First-principles data

Crystal & Symmetry & Case & Functional & Remark & Result & measured \\
\hline
CuNaF₄ & Cmc2₁ & - & r2SCAN+rVV10 & - & magnetic moment per atom 0.00 μB per atom & - \\
KBiTi2O6 & P4mm & - & HSE06 & - & calculated direct band gap 4.04 eV & K0.5Bi0.5TiO3 (alloy, P4mm): optical gap 3.01 eV (ceramic, direct, (αhν)^2 plot, UV-visible Tauc plot) \\
Ac2PdGe & Fm-3m & - & r2SCAN & - & calculated density 9.16 g/cc; energy relative to the most stable decomposition products 139 meV atom⁻¹; energy of cohesion 4.49 eV atom⁻¹; electronic density of states at the Fermi level N(EF) 0.201 per eV per atom & - \\
ScNi3B & Pm-3m & - & r2SCAN & - & shear modulus μ 38 GPa; Young's modulus E 107 GPa & - \\
Sb₂Te₃ & C2/m & - & r2SCAN+rVV10 & - & calculated density 6.25 g/cc; energy relative to the most stable decomposition products 35 meV atom⁻¹; energy of cohesion 2.71 eV atom⁻¹ & Sb2Te3 (R-3m): cohesive energy 2.53 eV per atom (heats of formation); Sb2Te3 (trigonal, R-3m): density 6.47 g/cm³ \\
Ga₂Hg₃Te₅Br₂ & Amm2 & - & vdW-DF-cx & - & magnetic moment per atom 0.00 μB per atom & - \\
Ti₂Sm₂O₅S₂ & I4/mmm & - & r2SCAN & 4f moments left out & magnetic moment per atom 0.00 μB per atom & - \\
Li7Sn2 & Cmmm & - & r2SCAN & - & volume per atom 17.5 Å3/atom & volume 17.84 Å³/atom (diffraction) \\
TlYS₂ & R3̄m & - & PBEsol & - & volume per atom 25.0 Å3/atom & - \\
VCrF₅ & C2/c & - & r2SCAN+U & - & magnetic moment per atom 0.00 μB per atom & saturation moment per atom 0.123 μB \\
NiSr₃BaO₅ & R3m & - & r2SCAN+U & - & maximum magnetic moment on an individual atom 1.70 Bohr magnetons; spontaneous magnetization 0.15 T; min(E_non-FM) − EFM 0.0 meV per magnetic atom & - \\
MnRbF₆ & P1̄ & - & r2SCAN & - & magnetic moment per atom 0.00 μB per atom & - \\
CrF₂ & P2₁/c & - & r2SCAN+U & - & magnetic moment per atom 1.33 μB per atom & - \\
Sc₂Pt₃S₆ & C2/m & - & r2SCAN+D4 & - & volume per atom 19.6 Å3/atom & - \\
willemite-II Si₃N₄ & - & C(N), 1-in-16 replacement & PBEsol & - & cell parameter a 6.483 Å; average nearest-neighbor distance at the 3-coordinate dopant site 1.823 Å; lattice volume change on a per-atom basis 1.182 % & - \\
NiMnAl2O6 & R3 & - & r2SCAN+U & - & bulk modulus K 233 GPa & - \\